Calculated properties

LaPdZnGe2 (space group I-4m2) by DFT-r2SCAN -> mean Bader basin volume (La) 22.0 Å³, mean Bader basin volume (Pd) 20.2 Å³, mean Bader basin volume (Zn) 14.5 Å³, mean Bader basin volume (Ge) 20.0 Å³
BaLaIrO6 (space group #149) by DFT-r2SCAN -> magnetisation 0.15 T, spin polarisation at Fermi level 100 %
Ba3SiO (space group #62) by r2SCAN+rVV10 -> energy above hull 0.0 meV/atom, cohesive energy 4.32 eV/atom, density 4.99 g/cm³
cubic Laves phase EuAl2 by DFT-r2SCAN -> field gradient Vzz (Eu) -2.17 ×10²¹ V/m², field gradient's asymmetry (Eu) 0.66, quadrupole coupling size (Eu) 47.4 MHz, highest NQR line (Eu) 13.3 MHz, field gradient Vzz (Al) 1.04 ×10²¹ V/m², field gradient's asymmetry (Al) 0.06
BaAgBi (space group P63/mmc) by r2SCAN+rVV10 -> volume 33 Å³ per atom [experimental value: volume 32.17 Å³/atom (293 K, diffraction)]
CaYP7O20 (space group #15) by DFT-r2SCAN -> mean phonon frequency (Ca) 229 cm-1, mean phonon frequency (Y) 192 cm-1, mean phonon frequency (P) 642 cm-1, mean phonon frequency (O) 523 cm-1
hexagonal BaTiS3 (space group P63/mmc), holes by r2SCAN with spin–orbit coupling (remark: The undoped crystal's own electrons and holes change the coefficient by 10 μV/K or more up to 10²⁰ per cm³ at 300 K, up to 10²⁰ at 600 K and up to 10²¹ at 900 K, and the second set's often at heavier doping and lower temperature too. Those values, of which some even have their sign reversed, hang on the overlap, and on giving electrons and holes the same relaxation time. r2SCAN can close a real gap. HSE06 gives these bands a gap of 0.17 eV) -> Seebeck coefficient at 900 K (doping 1e+18 per cm³) -1 μV/K, Seebeck coefficient at 900 K (doping 1e+19 per cm³) 2 μV/K, Seebeck coefficient at 900 K (doping 1e+20 per cm³) 40 μV/K, Seebeck coefficient at 900 K (doping 1e+21 per cm³) 157 μV/K
Sm2(CN2)3 (space group #12), 300 K by DFT-r2SCAN -> median free path (heat carriers) 39 nm, median speed (heat carriers) 2.8 km/s, median lifetime (heat carriers) 12 ps
beta-RbSiH3 by DFT-r2SCAN -> isochoric specific heat at 298 K 0.632 J/(g K)
BiSeBr (space group P3m1), sheet, 4 layers by HSE06+D3 -> cleavage energy 0.2 J/m²
NbPt6In (space group #123), neutral In vacancy, 32-atom host supercell by HSEsol -> density of states within about 0.4 eV of the Fermi level 0.380 states/eV per atom
Er2Au2Sn (space group #136) by DFT-r2SCAN (remark: metallic, and in good metals electrons carry most of the heat) -> bulk over shear modulus 2.27, longitudinal sound speed 3.43 km/s, transverse sound speed 1.81 km/s, mean sound speed 2.02 km/s, Debye temperature 213 K, minimum lattice thermal conductivity 0.49 W/(m K)
Nb3VC2N2 (space group #166) by DFT-PBEsol -> density of states within about 0.2 eV of the Fermi level 0.542 states/eV per atom, shear modulus (Hill average) 185.7 GPa, Young's modulus (Hill average) 467.6 GPa, elastic constant C11 562.2 GPa, elastic constant C12 188.2 GPa, elastic constant C13 224.6 GPa
KSi2N3 (space group Cmc21) by r2SCAN shifted to the HSE06 gap -> refractive index at long wavelengths 2.00, electronic permittivity 3.98, refractive index at 589 nm 2.03, birefringence at long wavelengths 0.080, birefringence at 589 nm 0.091, Abbe number 44
BaMg2NiGa (space group #123) by DFT-r2SCAN -> electrons per atom (filled shells, Ba 5p) 6.0, band centre from the Fermi level (filled shells, Ba 5p) -13.99 eV, electrons per atom (filled shells, Ni 3d) 9.0, band centre from the Fermi level (filled shells, Ni 3d) -2.12 eV, electrons per atom (filled shells, Ga 4s) 1.6, band centre from the Fermi level (filled shells, Ga 4s) -6.14 eV
Im-3m Cr(111) on P-3m1 Tm2O2S(0001) by r2SCAN+rVV10 (remark: this method failed a lab check: work of separation) -> work of separation 1.48 J/m²